Calculated properties

When T′-neodymium cuprate is calculated with GGA-PBE (remark: 4f moments left out), the spin moment of Cu is 0.06 μB. Experiment gives it an ordered moment of 0.46 μB (for Cu, 80 K, neutron powder diffraction).